When ordered AgBr0.25Cl0.75 [Amm2] is calculated with LDA, the computed band gap is 0.77 eV. When Hf2Cu3Ga [Fmmm] is calculated with r2SCAN, the states at the Fermi level per eV per atom of its element (Hf 5d) is 1.21, the states at the Fermi level per eV per atom of its element (Cu 3d) is 0.18, the states at the Fermi level per eV per atom of its element (Ga 4s) is 0.027 and the states at the Fermi level per eV per atom of its element (Ga 4p) is 0.51. We ran HSE06 on Ge on La's site next to interstitial O in hexagonal La2O3 [P-3m1] and found that its binding energy (positive if they attract) (Ge_La(+1) + O_i(+1) → Ge_La–O_i(+2)) is 0.30 eV, its binding energy (positive if they attract) (Ge_La(+1) + O_i(0) → Ge_La–O_i(+1)) is -0.05 eV and its binding energy (positive if they attract) (Ge_La(+1) + O_i(-2) → Ge_La–O_i(-1)) is 1.18 eV. We ran r2SCAN+DMFT at 600 K with a fixed double counting on rhombohedral Mn5Al8 and found that its daylight transmittance of a metal's 10 nm film by DMFT is 18 %, its weight of the conductivity under 0.5 eV by DMFT, as a share of the bands' is 112 %, its absorption coefficient at 5000 nm by DMFT is 17.6 per μm, its reflectance at 5000 nm by DMFT is 76 % and its solar absorptance of a flat surface by DMFT is 43.3 %. When a Zr-for-Ba substitution in BaCuSn [P4/nmm] (1 in 8) is calculated with PBEsol, the density of states within about 0.4 eV of the Fermi level is 0.559 states/eV per atom. When ZrSnSe4 [Imm2] is calculated with r2SCAN+rVV10, the electrons per atom (filled shells, Zr 4d) is 2.8, the electrons per atom (filled shells, Sn 5s) is 1.8, the band centre from the valence band top (filled shells, Sn 5s) is -5.55 eV, the electrons per atom (filled shells, Sn 5p) is 1.8, the electrons per atom (filled shells, Se 4p) is 4.4 and the band centre from the valence band top (filled shells, Se 4p) is -3.09 eV. We ran r2SCAN+rVV10 shifted to the HSE06 gap on Sc2Br3Cl [C2/m] and found that its refractive index at 589 nm (along b) is 1.90, its refractive index at 589 nm (perpendicular to the bc plane) is 2.09 and its refractive index at 589 nm (along c) is 2.95. We ran r2SCAN on ScMg2Ga [P4/mmm] and found that its unscreened plasma energy of free electrons is 4.99 eV, its least unscreened plasma energy over polarisations is 4.33 eV, its lowest plasmon is 13.07 eV, its sunlight absorbed by an opaque piece is 40 %, its daylight through a 10 nm film is 25 % and its width of hyperbolic range is 0.00 eV. We ran HSE06 with spin-orbit coupling on LaCuOTe [P4/nmm] (on the r2SCAN structure) and found that its computed least direct gap is 1.98 eV. Experiment gives it a band gap of 2.3 eV (ZrCuSiAs type, direct). When BaMn2PSb [I4mm] (no spin) is calculated with LDA, the density of states within about 0.4 eV of the Fermi level is 1.237 states/eV per atom. When clinopyroxene CoGeO3 is calculated with r2SCAN+U, the Neel temperature is 31 K, the mean field temperature is 49 K, the Curie Weiss temperature is 18 K, the magnon bandwidth is 16 meV, the fastest magnon speed is 1.9 km/s and the slowest magnon speed is 0.67 km/s. As measured, it has a Néel temperature of 33.5 K (roughly, by magnetic susceptibility, on a single crystal) and a Curie-Weiss temperature of -14 K (monoclinic). We ran r2SCAN+U with the gap of HSE06, with independent particles on Bi25FeO39 [P1] and found that its film's extinction coefficient k at 365 nm is 0.00 and its film's refractive index n at 365 nm is 2.75. When ordered BaTe0.2S0.8 [C2/m] is calculated with r2SCAN+SOC, the undoped conductivity over relaxation time (900 K) is 5.5e-05 ×10¹⁸ per Ω m s. When Cs2Sr(CO3)2 [R-3m] is calculated with r2SCAN, the r2SCAN gap without the coupling is 5.02 eV. When Ag6PtCl12 [R-3] is calculated with r2SCAN+rVV10, the electrons per atom (filled shells, Ag 4d) is 9.8, the band centre from the Fermi level (filled shells, Ag 4d) is -2.62 eV, the electrons per atom (filled shells, Pt 5d) is 8.0, the band centre from the Fermi level (filled shells, Pt 5d) is -4.47 eV, the electrons per atom (filled shells, Cl 3p) is 5.4 and the band centre from the Fermi level (filled shells, Cl 3p) is -3.09 eV. When a Pm-3m SrZrO3(100)/I4/mmm Sr2ZnN2(001) junction is calculated with r2SCAN+rVV10, the work of separation is 1.42 J/m², the shortest distance across is 2.31 Å and the interface dipole is 2.56 eV. When TiMn3Co4 [Im-3m] is calculated with r2SCAN, the site moments (Ti) is -0.79 μB, the site moments (Mn) is 3.18 μB and the site moments (Co) is 1.33 μB. We ran HSE06 on a Bi-for-In substitution in ZnInGaO4 [R3m] (remark: further charges may be stable) and found that its zero phonon line (hole capture at charge 0) is 1.53 eV, its relaxation energy (hole capture at charge 0) is 0.76 eV, its mean phonon energy (hole capture at charge 0) is 58 meV, its lower bound on the Huang Rhys factor (hole capture at charge 0) is 13.0, its classical barrier to nonradiative capture (hole capture at charge 0) is 0.19 eV and its emission peak if radiative (hole capture at charge 0) is 0.77 eV. When Y5AgAl2 [I4/mcm] is calculated with r2SCAN, the unscreened plasma energy of free electrons is 1.51 eV, the least unscreened plasma energy over polarisations is 1.41 eV, the lowest plasmon is 12.45 eV, the plasmonic quality −ε1/ε2 at 633 nm is 0.84, the sunlight absorbed by an opaque piece is 40 % and the daylight through a 10 nm film is 45 %. We ran r2SCAN+rVV10 on BaYCuSe3 [P2_1/m] and found that its mean electron effective mass is 0.52 m_e. We ran r2SCAN+SOC on Cu2HgGeSe3S [Cm] (remark: The undoped crystal's own electrons and holes change the coefficient by 10 μV/K or more up to 10¹⁹ per cm³ at 300 K, up to 10²⁰ at 600 K and up to 10²⁰ at 900 K, and the second set's often at heavier doping and lower temperature too. Those values, of which some even have their sign reversed, hang on the gap, and on giving electrons and holes the same relaxation time. r2SCAN usually makes a gap too narrow. HSE06 gives these bands a gap of 0.58 eV) and found that its undoped Seebeck coefficient (third, 300 K) is -100 μV/K, its undoped Seebeck coefficient (third, 600 K) is -80 μV/K and its undoped Seebeck coefficient (third, 900 K) is -90 μV/K. When P on Se's site next to Re on W's site in 2H-WSe2 [P63/mmc] is calculated with HSE06 (remark: the donor level of Re_W is probably too deep), the binding energy (positive if they attract) (P_Se(-1) + Re_W(+1) → P_Se–Re_W(0)) is 0.63 eV. When Ni2Pt [Immm] is calculated with r2SCAN, the computed band gap is 0.00 eV. When Cr3PtP4 [Pm] is calculated with r2SCAN, the resistivity times mean free path along worst axis is 48.2 ×10⁻¹⁶ Ω m² and the spin polarisation of current is 18 %. We ran r2SCAN+rVV10 on PtIn5 [I4/mcm] (no spin) and found that its density is 9.37 g/cm³, its cohesive energy is 3.49 eV/atom and its states at Fermi level is 0.177 per eV per atom. When a Pm-3m TmTl(110)/Pm-3m HoTl(110) junction is calculated with r2SCAN+rVV10, the work of separation is 2.06 J/m², the shortest distance across is 3.22 Å and the contact potential is 0.0567 eV. We ran r2SCAN+U on GeWO4 [C2/c] and found that its computed band gap is 1.96 eV. When SrLaZn2Si2 [P-3m1] (+1.5% biaxial strain in the (0001) plane) is calculated with SG4, the volume is 22.8 Å³/atom. When InAl3Bi4 [Cm] is calculated with r2SCAN, the density is 6.345 g/cm³, the mean distance to the nearest neighbour is 2.771 Å, the lattice constant a is 15.15 Å, the lattice constant b is 4.573 Å, the lattice constant c is 7.914 Å and the β of the conventional cell is 100.1 °. We ran r2SCAN on zinc-blende CaTe (temperature: 300) and found that its lattice thermal conductivity along c at 300 K by the Boltzmann equation in r2SCAN is 3.90 W/(m K). We ran r2SCAN on BaIrO3 [R-3m] (remark: metallic, and in good metals electrons carry most of the heat) and found that its bulk over shear modulus is 2.91, its longitudinal sound speed is 4.42 km/s, its transverse sound speed is 2.15 km/s, its mean sound speed is 2.41 km/s, its Debye temperature is 298 K and its minimum lattice thermal conductivity is 0.83 W/(m K). In the lab, BaIrO3 (3C) shows a Debye temperature of 335 K (calorimetric, low-temperature specific heat). When W5Ag [Cmmm] (+2% biaxial strain in the (001) plane) is calculated with BEEF-vdW, the volume is 16.9 Å³/atom.